Calculated properties

* Ba8PN3Br4 (R-3m): HSE06 theoretical band gap with spin-orbit coupling 1.83 eV
* monoclinic Ca2FeN2 (C2/m), T = 300 K: r²SCAN frequency below which heat is carried (50%) 80 cm-1, frequency below which heat is carried (90%) 178 cm-1
* rhombohedral Cu4P10Pb (R3m): r²SCAN elastic constant (C11) 150 GPa, elastic constant (C12) 38.9 GPa, elastic constant (C13) 35.9 GPa, elastic constant (C33) 188 GPa, elastic constant (C44) 53.5 GPa, elastic constant (C14) 18.7 GPa
* MoP(10-10)/ferroelectric orthorhombic HfO2(100) interface: r2SCAN+rVV10 with HSE06 band edges (remark: this method failed a lab check: a barrier's change between two metals on one substrate) electron barrier 1.84 eV, hole barrier 4.20 eV
* Ni12Al4C (P4/mmm): r²SCAN energy of formation -0.4 eV per atom
* monoclinic BaCeCrN4 (P21/m): r²SCAN field gradient Vzz (Cr) -4.10 ×10²¹ V/m², field gradient's asymmetry (Cr) 0.06, quadrupole coupling size (Cr) 14.9 MHz, highest NQR line (Cr) 7.45 MHz
* monoclinic Hf2P6Sc3Zr (C2/m): LDA (remark: doubtful: it includes the strain energy of another functional's geometry) energy of mixing from ScHfP2 and ScZrP2 in the R-3m structure 0.056 meV/atom
* LaZnSbN (R3m): PBEsol lowest optical phonon at the zone centre (negative if imaginary) 77.36 cm⁻¹
* monoclinic Ag2Mn3S6 (C2/m): r²SCAN plasma frequency 1.73 eV, rms Fermi velocity 3.81 ×10⁵ m/s, resistivity times mean free path 69.9 ×10⁻¹⁶ Ω m², lowest plasma frequency 1.37 eV, highest plasma frequency 2.15 eV, resistivity times mean free path along best axis 49.7 ×10⁻¹⁶ Ω m²
* Rb4Mg3H10 (Cmce), Co on Mg's site, site 4a at 0 0 0: DD-RSH-CAM (remark: further charges may be stable) transition level above valence band (+3/+1) 1.34 eV, transition level below conduction band (+3/+1) 4.72 eV, transition level above valence band (+1/0) 3.31 eV, transition level below conduction band (+1/0) 2.75 eV, transition level above valence band (0/-1) 4.12 eV, transition level below conduction band (0/-1) 1.94 eV
* monoclinic Na2P2S6 (P21/m): r²SCAN isochoric specific heat at 298 K 0.714 J/(g K)
* tetragonal NaPS4Tl2 (I-42m): r2SCAN+rVV10 shifted to the HSE06 gap theoretical onset above band gap 0.39 eV, onset of direct absorption at 10 per μm 2.87 eV, direct absorption at 589 nm 0.029 per μm, efficiency of an ideal solar cell 0.5 μm thick by direct absorption 12.9 %
* triclinic C5H8N2O (P-1): r2SCAN+rVV10 bulk over shear modulus 1.49, longitudinal sound speed 4.40 km/s, transverse sound speed 2.61 km/s, mean sound speed 2.89 km/s, Debye temperature 421 K, minimum lattice thermal conductivity 1.3 W/(m K)
* tetragonal S2Ta3 (I4/mmm): vdW-DF-cx theoretical band gap 0.0 eV
* triclinic Fe2O14P4Sr (P-1): PBEsol+DMFT at 600 K magnetic ions' share of the states at the poorer edge of that gap 49 %
* Im-3m Fe(111) on Fm-3m Cs2TeCl6(111): r2SCAN+rVV10 (remark: this method failed a lab check: work of separation) work of separation 1.30 J/m²
* tetragonal In5MgZr4 (P4/mmm): r²SCAN volume 22 Å³ per atom
* double perovskite Ba2CoO6W: PBE+D3 lattice constant a 8.095 Å [experimental value: a = 8.106 Å (cubic double perovskite, rock-salt ordered, 300 K, neutron powder diffraction)]
* orthorhombic AlBi2K2Li (Ibam): r2SCAN shifted to the HSE06 gap + SOC theoretical onset above band gap 0.24 eV, onset of direct absorption at 10 per μm 1.70 eV, direct absorption at 589 nm 24 per μm, efficiency of an ideal solar cell 0.5 μm thick by direct absorption 19.4 %
* Rh, (0001) slab, ~13 Å thick, outermost Rh replaced by Pd: HSE06 theoretical band gap 0.0 eV
* rhombohedral Fe8ScTa3 (R3m): r²SCAN elastic constant (C11) 315 GPa, elastic constant (C12) 116 GPa, elastic constant (C13) 98.5 GPa, elastic constant (C33) 327 GPa, elastic constant (C44) 96.1 GPa, elastic constant (C14) -16.6 GPa
* a-GeSe (atomic ratio Ge:Se = 42:58): r2SCAN with HSE06's shift (remark: a learned potential made the glass; this method failed a lab check: Tauc gap, between like materials) theoretical Tauc gap 1.278 eV
* cubic AsRuTa (F-43m): r²SCAN vibrational free energy (50 K) 34 meV/atom, vibrational free energy (100 K) 31 meV/atom, vibrational free energy (200 K) 15 meV/atom, vibrational free energy (298 K) -11 meV/atom, vibrational free energy (600 K) -136 meV/atom, vibrational free energy (1000 K) -359 meV/atom
* Sc2HfPt9 (P4/mmm): r²SCAN electrons per atom (filled shells, Sc 3d) 1.8, band centre from the Fermi level (filled shells, Sc 3d) -3.11 eV, electrons per atom (filled shells, Hf 5d) 2.9, band centre from the Fermi level (filled shells, Hf 5d) -3.84 eV, electrons per atom (filled shells, Pt 5d) 8.9, band centre from the Fermi level (filled shells, Pt 5d) -3.46 eV